Simulation summary

Compound	Space group	Case	lab value	Functional	Remark	Result
HgIn2	-	(100) film, about 9 Å thick	-	GGA-PBEsol	-	calculated band gap 0.0 eV
TiBr4	C2/c	+2.4% biaxial strain in the (001) plane	-	r2SCAN+D3(BJ)	doubtful	hole mass (harmonic mean over directions) 1.089 m_e
Au3CO5	C2/m	-	-	r2SCAN+rVV10	-	density 8.83 g/cm³; energy above competing phases 68 meV/atom; cohesive energy 4.20 eV/atom
RbMgCl3	Pm-3m	-	RbMgCl3 (P63/mmc): volume = 25.54 Å³/atom (diffraction)	r2SCAN+rVV10	-	volume 25 Å³ per atom
CrPSe4	C2/m	free-standing 2D crystal, 1 layer	-	DFT-LDA	-	cleavage energy 0.2 J/m²
AlBNAs	R3m	-	-	SCAN	without LO-TO splitting	highest zone-center phonon frequency 848 cm⁻¹
3C-carborundum (1 1 0) surface	-	12.3 Å film, hydrogen-capped	-	GGA-PBE	-	surface electron affinity 3.3 eV
rock-salt HfC	Fm-3m	-1% biaxial strain in the (001) plane	-	r²SCAN	-	density of states within about 0.2 eV of the Fermi level 0.122 states/eV per atom; energy relative to the unstrained cell 4.647 meV/atom; mean in-plane stress, positive in tension -6.134 GPa
ordered Ta0.5Nb0.5P	P-6m2	-	-	GGA-PBE	-	calculated band gap 0.0 eV
CuLi5NiSi2	P3m1	-	-	r²SCAN	-	calculated band gap 0.0 eV
AsN	Cmc21	sheet, 2 layers	-	rev-vdW-DF2	-	mean distance to the nearest neighbour 1.910 Å; height between the outermost atoms 7.264 Å; mean spacing of the layers 5.087 Å
Be2Cs3I7	P6_3	-	-	r2SCAN+rVV10	-	formation energy -1.2 eV per atom
rhombohedral barium metatitanate	R3m	+3% uniaxial strain along [0001]	-	r²SCAN	doubtful	hole mass (harmonic mean over directions) 1.265 m_e
PtAl2	P-3m1	-	-	r²SCAN	-	density of states within about 0.2 eV of the Fermi level 0.322 states/eV per atom; mean Fermi velocity 7.566 10⁵ m/s; Drude plasma energy (mean over directions) 6.620 eV; Drude plasma energy (in the basal plane) 6.306 eV; Drude plasma energy (along c) 7.206 eV; resistivity times mean free path, ρλ (mean over directions) 10.73 10⁻¹⁶ Ω m²
Al3O3N	R-3m	-	-	HSE	-	calculated least direct gap 5.86 eV
CoFe2Pd	R-3m	-	-	r²SCAN	-	formation energy -0.1 eV per atom
Co2FeMn4Pt	P4/nmm	-	-	r²SCAN	-	density 9.28 g/cm³; energy above competing phases 51 meV/atom; cohesive energy 4.39 eV/atom; states at Fermi level 0.34 per eV per atom
AsBaTeTh	R3m	-	-	r2SCAN+rVV10	-	share of sunlight that a flat surface absorbs 68 %; plasmonic quality −ε1/ε2 at 800 nm 0.00
As3CsF10	P2_1	-	-	r²SCAN	-	formation energy -2.4 eV per atom
AgLiO	I4/mmm	-	-	r2SCAN+rVV10	-	net magnetic moment 0.0 μB per atom
H3RhSc	Imma	-	-	r²SCAN	-	calculated band gap 0.0 eV
HOs3Zr5	P6_3/mcm	-	-	a learned potential, quasi-harmonic to first order, on a structure that the potential relaxed and DFT didn't	-	mean linear thermal expansion at 300 K by a learned potential 8.6 10⁻⁶/K; mean linear thermal expansion from 300 to 1000 K by a learned potential 9.3 10⁻⁶/K; mean Grüneisen parameter at 300 K by a learned potential 2.03; thermal pressure coefficient at 300 K by a learned potential 4.45 MPa/K; thermal expansion along a at 300 K by a learned potential 9.7 10⁻⁶/K; thermal expansion along b at 300 K by a learned potential 9.7 10⁻⁶/K
Au4Ge4LiMg3	I-42m	no spin	-	r²SCAN	-	calculated band gap 0.0 eV
Cs2MnSe2	Ibam	-	-	r2SCAN+rVV10	-	spin polarisation of a current along its best direction 0.0 %; largest altermagnetic splitting 0.00 eV; mean altermagnetic splitting 0.000 eV
CuMgP	Pnma	-	-	r²SCAN	-	calculated least direct gap 1.09 eV
post-perovskite CoF3Na	-	-	-	G0W0@HSE06	-	least direct gap within one spin by G0W0 from HSE06 7.75 eV; splitting of the conduction edge between the spins by G0W0 from HSE06 0.00 eV; band gap by G0W0 from HSE06 7.63 eV; splitting of the valence edge between the spins by G0W0 from HSE06 0.00 eV
Na5Mg2Mn5O14	Cmcm	-	-	r2SCAN+rVV10	-	volume 11 Å³ per atom
ZnAl2S4	I-4	-	ZnAl2S4 (wurtzite, P63mc): density = 2.727 g/cm³ (prepared at 1100 C, X-ray diffraction)	r²SCAN	-	density 2.82 g/cm³; energy above competing phases -23 meV/atom; cohesive energy 4.12 eV/atom
CuSn4	Ccce	(110) surface, 5.6 Å film	-	GGA-PBEsol	-	mean distance to the nearest neighbour 2.661 Å; distance between the film's outermost nuclei 4.484 Å; shortest distance between two atoms 2.640 Å
rock salt calcium monosulfide	Fm-3m	-	-	PET-OMAD-S (machine-learned potential)	-	shear modulus (Hill average) 40.20 GPa; Young's modulus (Hill average) 99.08 GPa; elastic constant C11 134.8 GPa; elastic constant C12 25.05 GPa; elastic constant C44 32.58 GPa; Poisson's ratio (Hill average) 0.232
ordered InP0.75As0.25	I-42m	-	-	revTPSS	doubtful: it includes the strain energy of another functional's geometry	formation energy -0.2 eV per atom
rock salt barium monotelluride	Fm-3m	-	-	PBE0@PBE	-	calculated band gap 2.9 eV